Simulation summary

- scheelite-type CaMoO4 (I4_1/a, tetragonal): hybrid DFT (HSE06) theoretical minimum vertical gap between the valence and conduction bands 4.88 eV [measured: band gap = 3.87 eV (powder, optical band gap)]
- Sr2NiTeO6 (P2_1/c, monoclinic): hybrid DFT (HSE06) theoretical minimum vertical gap between the valence and conduction bands 3.73 eV [measured: Sr2NiTeO6 (C2/m): optical gap = 3.71 eV (from a Tauc plot for direct transitions, at 298 K, by diffuse reflectance, on a powder)]
- KBiF4 (P4/mmm, tetragonal): r2SCAN, of the electrons alone, at long wavelengths double refraction 0.131, n 1.622
- Cu3Ga4Al (0001) surface (R-3m, rhombohedral): DFT (r2SCAN) surface energy 1.06 J/m²
- BaAgP (P6_3/mmc, hexagonal): DFT (r2SCAN) ΔE_f -0.89 eV/atom
- ordered SnSe0.25S1.75 (P3m1, trigonal), freestanding sheet, 1-layer-thick film: PBE+D3 energy of cleavage 0.31 J/m²
- Tc2AlSi2 (I4/mmm, tetragonal): PBEsol with the coupling to phonons electronic specific heat coefficient γ 18.94 mJ/(mol K²)
- RbCuO (Cmcm): r2SCAN+rVV10 ΔE_f -1.06 eV/atom
- Cs4LuSc3O8 (P6_3/mmc, hexagonal): DFT (r2SCAN) ΔE_f -2.81 eV/atom
- K3AuO (Pm-3m, cubic): DFT-PBEsol atomic volume 28.2 Å3/atom [measured: volume = 28.78 Å³/atom (diffraction)]
- D022 TiAl3 (I4/mmm), +1.5% biaxial strain in the (001) plane: DFT (r2SCAN) atomic volume 16.0 Å3/atom
- YAu2Si2 (I4/mmm, tetragonal): DFT-PBEsol volumetric mass density 9.95 g cm⁻³, DOS(E_F) 0.24 per eV per atom
- Sb6O13 (Cm, monoclinic): DFT-PBE total magnetic moment per atom 0.00 Bohr magnetons per atom
- Cu2Mn3O8 (C2/m, monoclinic), compare: mixture: DFT (LDA) LDA equilibrium volume 9.41 Å3/atom, LDA-calculated formation enthalpy ΔH_f at 0 K -1.555 eV/atom, maximum local magnetic moment (LDA) 2.21 Bohr magnetons [measured: volume = 10.04 Å³/atom (diffraction)]
- AlAs: DFT-PBEsol theoretical direct gap E_g,dir 1.869 eV [measured: smallest direct gap = 3.03 eV (zincblende, 300 K, excitonic gap, high impurity content, photoluminescence)]
- Ba3Ge4 (Immm): DFT (r2SCAN) atomic volume 30.7 Å3/atom [measured: Ba3Ge4 (Cmmm): volume = 31.12 Å³/atom (diffraction)]
- Tl3VF8 (Cmcm, orthorhombic): DFT (r2SCAN) theoretical k-mesh bandgap (can be wider than the actual bandgap, values under 0.1 eV given as 0) 0.81 eV
- NC|Si4|H at −0.48% strain with 25×10¹² holes per cm²: DFT (r2SCAN) ΔE_g (Stark) -1 meV, applied gate voltage -6.00 V, capacitive equivalent thickness 1.68 nm
- α-CuGaO2, +2.4% (0001) biaxial strain: DFT-PBEsol elastic strain energy 9.991 meV atom⁻¹, ⟨σ_∥⟩ (tension positive) 6.152 GPa
- FeSn(BO3)2 (R-3, rhombohedral): r2SCAN+U total magnetic moment per atom 0.00 Bohr magnetons per atom
- h-BN, -1% (0001) biaxial strain: HSE06@PBE theoretical band gap 4.89 eV [measured: unstrained BN (hexagonal, P63/mmc): band gap = 5.9 eV]
- ZrZnInAl (P4/mmm): phonons alone in r2SCAN, at 300 K electron MFP at 300 K from r²SCAN 22.9 nm
- Li2FeCrO4 (Imma, orthorhombic): DFT-PBE theoretical minimum vertical gap between the valence and conduction bands 0.44 eV
- CsTlPb2Br6 (Pmn2_1, orthorhombic): PET-OMAD-S (machine-learned potential) Debye characteristic temperature from elastic data 111.0 K